Simulation summary

CaNiF5 [C2/c, #15] by r²SCAN+U (remark: without LO-TO splitting) => highest optical phonon frequency at Γ 661 cm⁻¹
CsKNa2Zn4P4 [I4mm] by PET-OMAD-S (machine-learned potential) => lowest ω_opt(Γ) (< 0 if imaginary) 66.47 cm⁻¹
Pd3AgAu2 [Cmmm, #65] by DFT-r2SCAN => mean interband ε″ (800–2500 nm) 23
Ca7RhN6 [Ibam, #72] by DFT-r2SCAN => effective mass of electrons 6.30 m_0
PbBiO2F [P3m1, #156] by r²SCAN + spin-orbit coupling => spin splitting of the valence band 0.00 meV, SOC-induced conduction-band spin splitting 48 meV, coefficient α of the linear-in-k spin splitting in the conduction band 0.50 eV Å
bixbyite indium oxide [Ia-3, #206], Sn–F defect pair (Sn_{In}–F_{i}) by PBE0 (remark: Sn_In–F_i(+1) is lower with its parts further apart; F_i can rearrange into a lower defect) => Eb for Sn_{In}^{•} + F_{i}^{×} -> (Sn_{In}–F_{i})^{•} (positive if bound) -0.13 eV
Sr5In2Ga [Pbam] by DFT-r2SCAN => magnetic moment 0.00 μ_B/atom
a-B0.62La0.24Si0.07Ti0.07O1.57 by r²SCAN+rVV10 (remark: a learned potential made the glass) => harmonic cV at 500 K 0.705 J/(g K), harmonic cV at 600 K 0.751 J/(g K)
Sr4Cu3Zn [Pmm2, #25] by DFT-r2SCAN => elastic stiffness C11 44.5 GPa, elastic stiffness C12 20.7 GPa, elastic stiffness C13 23.0 GPa, elastic stiffness C22 55.6 GPa, elastic stiffness C23 20.6 GPa, elastic stiffness C33 26.1 GPa
bismuth pentafluoride [C2/c, #15] by r²SCAN+rVV10 shifted to the HSE06 gap => threshold energy for direct absorption of 1 per micrometer 4.56 eV, theoretical E_onset − Eg 0.38 eV, threshold energy for direct absorption of 10 per micrometer 4.90 eV, direct absorption coefficient at 589 nm 0.00 per μm, ideal solar cell efficiency for a 0.5 μm thick absorber with direct absorption only 0.0 %
InOBr on WSe2 by r²SCAN+rVV10 with HSE06 band edges (remark: this method failed a lab check: barrier for holes) => valence band offset ΔEv (positive if lower in InOBr) 2.68 eV
KLiO [Pnma] by DFT-r2SCAN => electron effective mass for density of states calculations 0.49 m_0, Nc at 300 K 8.5e+18 cm^-3, energy distance from the lowest conduction band to the next 1.92 eV, mh 11 m_0, hole DOS mass mdh 19 m_0, valence band effective density of states Nv at 300 K 2.1e+21 cm^-3
Fe3Co2Al [P-3m1, #164] by DFT-PBEsol => ρph(300 K) along the most conductive axis 10.02 uOhm cm, average phonon-limited current spin polarization 81 %, absolute value of the average spin polarisation of the phonon-limited current 81 %, largest phonon-limited transport spin polarisation along any direction 86 %
V3W3Cr [P-1] by DFT-r2SCAN => vanadium 3d occupation number per atom 3.9, occupied V 3d band centre relative to EF -1.50 eV, tungsten 5d occupation number per atom 5.0, occupied W 5d band centre relative to EF -2.55 eV, chromium 3d occupation number per atom 5.2, occupied Cr 3d band centre relative to EF -1.65 eV
Ba2Nb2O7 [Cmc2_1, #36], substitutional N impurity at the O site, site 4a at 0 0.15 0.98 by r²SCAN with HSE06 band edges => no-phonon line energy for electron trapping by the defect in charge state 0 2.35 eV, relaxation energy E_rel (electron capture, initial charge 0) 1.35 eV, average vibrational quantum for electron capture by a centre of charge 0 52 meV, Huang–Rhys factor (lower bound) for electron capture in the 0 charge state 25.8, classical barrier for nonradiative electron capture in the 0 charge state 0.18 eV, PL band maximum ħω_max for radiative capture of a CBM electron in charge state 0 1.00 eV
C4H8Cl4O2Re [C2/c, #15] by r²SCAN+rVV10 => convex hull distance ΔE_hull 133 meV/atom, cohesion energy 4.15 eV/atom, mass per unit volume 2.88 g cm⁻³, formation energy per atom including spin-orbit coupling -0.538 eV/atom
tin carbide [Imm2, #44], on the lattice of GeC by DFT-HSE06 => theoretical E_gap 0.00 eV
rutile TiO2 [P42/mnm], Si on O's site by DFT-HSE06 => photoluminescence linewidth at 300 K for recombination of a valence-band hole with the defect in charge state +3 0.66 eV
BaNiUS3 [Cmcm, #63] by DFT-r2SCAN => convex hull distance ΔE_hull 0.0 meV/atom, cohesion energy 5.28 eV/atom, mass per unit volume 6.44 g cm⁻³, formation energy per atom including spin-orbit coupling -1.775 eV/atom
aluminum orthoborate [Cc, #9] by DFT-r2SCAN => atomic volume 11.4 Å³ per atom [observed: AlBO3 (R-3c): volume 7.91 Å³/atom (diffraction)]
lanthanum zirconate [C2/m, #12] by DFT-r2SCAN => maximum phonon frequency 832 cm⁻¹, highest Γ-point LO phonon wavenumber 832 cm⁻¹, first moment of the normalized phonon density of states 309 cm⁻¹, Debye temperature from the mean phonon frequency 593 K, widest phononic band gap 39 cm⁻¹, phonon zero-point energy EZP 57.5 meV/atom
InTa(PO4)2(SO4) [Cc], Sn on In's site by r²SCAN with HSE06 band edges => no-phonon line energy for hole trapping by the defect in charge state 0 3.59 eV, reorganisation energy λ for hole capture by a centre of charge 0 1.06 eV, avg. phonon energy (h⁺ capture at q = 0) 111 meV, lower limit of the Huang-Rhys parameter for hole capture at q = 0 9.6, classical hole capture barrier (q = 0) 1.50 eV, emission peak energy for radiative hole capture in charge state 0 2.52 eV
monoclinic Sr2CdWO6 (001) surface, top layer O, then 2 Sr, from the bulk band edges by DFT-HSE06 => surface EA 0.60 eV
Y8Si3AsTe4 [R-3m, #166] by r²SCAN+rVV10 => imaginary part of the dielectric constant due to interband transitions at 0.5 eV 0.44, imaginary part of the dielectric constant due to interband transitions at 0.75 eV 1.1, imaginary part of the dielectric constant due to interband transitions at 1 eV 3.4, imaginary part of the dielectric constant due to interband transitions at 1.25 eV 9.3, imaginary part of the dielectric constant due to interband transitions at 1.5 eV 12, imaginary part of the dielectric constant due to interband transitions at 2 eV 11
Ir2FeAl [P4/mmm] by DFT-r2SCAN => Ir–Al nearest-neighbor distance 2.59 Å, Ir–Fe nearest-neighbor distance 2.59 Å
Zn3Mo2O9 [P21/m], Li on Zn's site, site 2e at 0.1 0.25 0.76, in the growth that favours it most by r²SCAN with HSE06 band edges (remark: further charges may be stable) => E_form at the VBM (q = +1) 2.72 eV, E_form at the VBM (q = -1) 2.75 eV
rhombohedral LaAlO3(10-11) deposited on tetragonal GeO2(101) by r²SCAN+rVV10 => shortest nearest-neighbor distance across the interface 1.89 Å
TlPb2BiO4 [Cmm2, #35] by r²SCAN+rVV10 => magnetic moment 0.00 μ_B/atom
SmMn6Ge6 [P6/mmm, #191] by DFT-r2SCAN => samarium 5d occupation number per atom 2.6, occupied Sm 5d band centre relative to EF -3.10 eV, manganese 3d occupation number per atom 5.9, occupied Mn 3d band centre relative to EF -2.07 eV, germanium 4s occupation number per atom 1.4, occupied Ge 4s band centre relative to EF -8.90 eV
Nb5Co4Ge [P1, #1] by DFT-r2SCAN => magnetic moment 0.00 μ_B/atom
Ruddlesden–Popper Sr2FeO3F by r²SCAN+U => percentage change in lattice constant a for a volume change of 1% 0.32, percent expansion of the c axis for 1% volume expansion 0.37
rhombohedral Ba2NF(10-14) deposited on cubic ZnSe(100) by r²SCAN+rVV10 => work of separation (WoS) 1.10 J m⁻², shortest nearest-neighbor distance across the interface 1.87 Å, dipole-induced potential shift at the interface -1.73 eV